Gd0.875Y0.125AlO3 (Pnma), random alloy | r2SCAN | average magnitude of the local Gd spin moment (atomic spheres): 6.86 Bohr magnetons
RuSe2 (ruthenium diselenide) (#205), 300 K | r2SCAN | lattice thermal conductivity: 22 W m⁻¹ K⁻¹ | kL (no isotope scattering): 27 W m⁻¹ K⁻¹ | lattice thermal conductivity at a crystallite size of 100 nm: 14 W m⁻¹ K⁻¹ | lattice thermal diffusivity (D_lat): 10 mm²/s | constant-volume heat capacity: 2.15 MJ/(m³ K) | heat-capacity-weighted relative anharmonic linewidth (% of phonon frequency): 0.17
NiCO3 (nickel carbonate) (#62) | HSE06 | largest magnitude of the magnetisation integrated over one Ni-centred atomic sphere: 1.74 Bohr magnetons; vs experiment: NiCO3 (R-3c): ordered moment 1.9 μB (for Ni, at 4.5 K, by neutron diffraction, on a powder)
Hf3Si2As4 (#59), (001) face | r2SCAN | surface energy: 0.84 J m-2
As2SSe2 (#12) | GW (G0W0@r²SCAN) | calculated lowest direct band-gap energy E_dir: 1.241 eV
SrPdGaSn (#160) | r2SCAN | Pd 4d orbital occupancy per atom: 9.4 | EF-referenced center of mass of the occupied Pd 4d partial DOS: -3.27 eV | Ga 4s orbital occupancy per atom: 1.3 | EF-referenced center of mass of the occupied Ga 4s partial DOS: -6.12 eV | Ga 4p orbital occupancy per atom: 2.4 | EF-referenced center of mass of the occupied Ga 4p partial DOS: -2.54 eV
Sr2MgAs2 (#36) | r²SCAN and r²SCAN+rVV10 | low-frequency dielectric constant: 13.8
La3Ni2B2N3 (#139), paired B-on-Ni and Ni-on-B antisites, charge: 0 | r2SCAN | energy cost of swapping two nearby atoms: 1.98 eV
Cs2Hg6S7 (P42nm), on the r2SCAN+rVV10 structure | G0W0@PBE | calculated smallest valence-to-conduction band separation at the same k-point: 1.46 eV; vs experiment: band gap 1.63 eV (tetragonal)
Ba11In6O3 (#140), neutral vacancy on the Ba sublattice (VBa), under Ba-rich conditions, 16i site with fractional coordinates 0.13, 0.13, 0.25 | r2SCAN | unrelaxed defect formation energy: 2.61 eV
CsRbAgCuTe2 (P3m1), 1 + 1 superlattice | PET-MAD-S 1.6 (machine-learned potential) | V/N: 34.4 Å³/atom
CrFe4Ir (#216) | r2SCAN | L*: 79 | a* value: 4 | CIELAB b*: -3 | CIE 1976 a,b chroma: 5
In4PAs2Sb (#111) | PET-OMAD-S (machine-learned potential) | incompressibility: 52 GPa
PbTi2O6 (#12), Ti-on-Pb antisite defect (TiPb) | r²SCAN with HSE06 band edges (remark: further charges may be stable) | charge-state transition level (0/4+) referenced to the VBM: 1.21 eV | charge-state transition level (0/4+) under the CBM: 1.01 eV | charge-state transition level (2-/0) referenced to the VBM: 1.85 eV | charge-state transition level (2-/0) under the CBM: 0.38 eV
hexagonal InGaO3 (#194), In-site Sn (SnIn), in the growth regime where the defect forms most readily | r²SCAN with HSE06 band edges | formation energy at the VBM for charge state +1: -3.11 eV | formation energy at the VBM for charge state 0: 0.14 eV
NaCa2Br5 (#63) | r²SCAN+rVV10 | closest Ca–Br contact distance: 2.80 Å | closest Na–Br contact distance: 2.87 Å
La8Ag2Sn (#12) | r2SCAN | La-5d N(EF) per eV per La atom: 1.08 | La-4f N(EF) per eV per La atom: 0.11 | Ag-4d N(EF) per eV per Ag atom: 0.066 | Sn-5s N(EF) per eV per Sn atom: 0.019 | Sn-5p N(EF) per eV per Sn atom: 0.28
Ca3PdAl3Ge2 (#189) | r2SCAN | Ge 4p orbital occupancy per atom: 3.6 | EF-referenced center of mass of the occupied Ge 4p partial DOS: -2.03 eV
Co3NiAs12 (#148) | r2SCAN (remark: metallic, and in good metals electrons carry most of the heat) | Pugh's ratio B/G: 1.39 | P-wave velocity VP: 5.84 km/s | transverse sound velocity: 3.54 km/s | mean acoustic wave velocity: 3.91 km/s | Debye temperature (ΘD): 449 K | minimum lattice thermal conductivity: 1.1 W m⁻¹ K⁻¹
Ag2SbS3 (Imm2) | r²SCAN+rVV10 | mean ε2 over 800–2500 nm (interband only, no Drude term): 9.9
CaV2O5 (#59) | r²SCAN+U | E_above_hull: 0.0 meV/atom | ρ: 3.69 g/cc
Cd7HgS7Se (#160) | r²SCAN-L | calculated lowest direct band-gap energy E_dir: 0.467 eV
α-quartz germania, diffusion of the F_O-V_O complex, 1+ charge state | RPA+ on HSE06's orbitals (remark: r2SCAN's value in the smaller cell, where this and the later corrections are taken, differs from the larger cell's by 0.23 eV; this method missed its lab check) | migration energy for three-dimensional diffusion: 3.72 eV
SrCrN2 (P21/c) | r2SCAN | Néel temperature: 380 K | MFA critical temperature Tc: 1070 K | Weiss temperature: -40 K | magnon band width: 615 meV | spin-wave velocity vsw (maximum): 94 km/s | smallest spin wave velocity: 13 km/s